Computed values

At the DFT (PBEsol) level, Rh6Mg2C (Fm-3m) shows an electronic density of states near the Fermi level (within about 0.2 eV) of 0.696 states/eV per atom, a G_VRH of 99.20 GPa, a polycrystalline Young's modulus (Hill) of 258.1 GPa, a second-order elastic constant C11 of 316.2 GPa, a second-order elastic constant C12 of 166.3 GPa and a second-order elastic constant C44 of 119.7 GPa.
According to SevenNet-l3i5 (machine-learned potential), TiZr2TaN4 (Pmm2) has a G_VRH of 144.9 GPa, a polycrystalline Young's modulus (Hill) of 371.7 GPa, a Poisson's ratio (Hill) of 0.282, a polycrystalline P-wave velocity of 7.404 km/s, a transverse wave speed c_T in a polycrystalline solid of 4.078 km/s and a θ_D^el of 606.0 K.
According to hybrid DFT (HSE06), manganese gallium selenide (I-4) has a theoretical direct band gap of 2.69 eV. Experimentally, it has an optical gap of 2.5 eV (at 298 K, from a Tauc plot of absorption, on a single crystal).
According to DFT (r2SCAN), PtRu2Ta3 (Cmmm) has an unscreened intraband plasma energy of 4.81 eV, a minimum unscreened plasma energy over polarizations of 3.65 eV, an energy of the lowest-lying plasmon of 14.35 eV, a percentage of solar radiation absorbed by an opaque slab of 38 %, a visible light transmittance of a 10 nm film of 16 % and a hyperbolic spectral bandwidth Δ(ħω) of 0.00 eV.
At the r2SCAN+rVV10 level, non-crystalline Al0.54Si0.28B0.18O1.64 (remark: a learned potential made the glass) shows a density of 2.540 g/cm^3, a modulus of elasticity in tension of 88.465 GPa, an average cation CN of 4.017, an average bond length d_avg of 1.689 angstrom and an energy of formation from the elements of -2.986 eV/atom.
At the r2SCAN+U level, Sr3Mn2O6 (I4/mmm) shows an rms vibrational amplitude of strontium in the c direction at 298 K of 0.071 angstrom, a Sr RMS displacement ⊥ c at 298 K of 0.075 angstrom, an rms vibrational amplitude of manganese in the c direction at 298 K of 0.066 angstrom, a Mn RMS displacement ⊥ c at 298 K of 0.054 angstrom, an rms vibrational amplitude of oxygen in the c direction at 298 K of 0.091 angstrom and an O RMS displacement ⊥ c at 298 K of 0.080 angstrom.
At the SG4 level, Nb2PdSe6 (C2/m) shows an electronic density of states near the Fermi level (within about 0.2 eV) of 0.223 states/eV per atom.
According to r2SCAN with HSE06's shift, non-crystalline Te0.41S0.36Ge0.23 (remark: a learned potential made the glass; this method failed a lab check: Tauc gap, between like materials) has a theoretical Tauc optical gap of 0.843 eV.
At the DFT (r2SCAN) level, RhZnTlF6 (Imma) shows a ΔE_hull of 6 meV atom⁻¹, a cohesive energy of 3.71 eV/atom, a density of 5.80 g/cm^3 and a formation energy E_f calculated with spin–orbit coupling (SOC) of -2.102 eV/atom.
At the r2SCAN+U level, CrPbLiCl6 (P-31c) shows a conduction-band density-of-states effective mass of 4.3 m₀, an effective density of states in the conduction band at 300 K of 2.2e+20 cm^-3, an energy separation to the next conduction band of the same spin of 0.01 eV, a m_h* of 0.91 m₀, a density-of-states mass m_d* for holes of 0.82 m₀ and an effective density of states for holes at T = 300 K of 1.9e+19 cm^-3.
According to r2SCAN+D3(BJ)-ATM, CuSc2O4 (P4/ncc) (remark: not the ground state) has a net magnetic moment μ of 0.14 μ_B/atom.
At the r2SCAN+U level, Ruddlesden-Popper Ni2K3F7 (T = 300 K) shows a lattice thermal conductivity along the a axis within a single 100 nm grain of 2.9 W/(m·K), a b-axis κ_ph within one 100 nm crystallite of 2.9 W/(m·K) and a lattice thermal conductivity κ_L of an individual 100 nm crystallite along the c axis of 1.2 W/(m·K).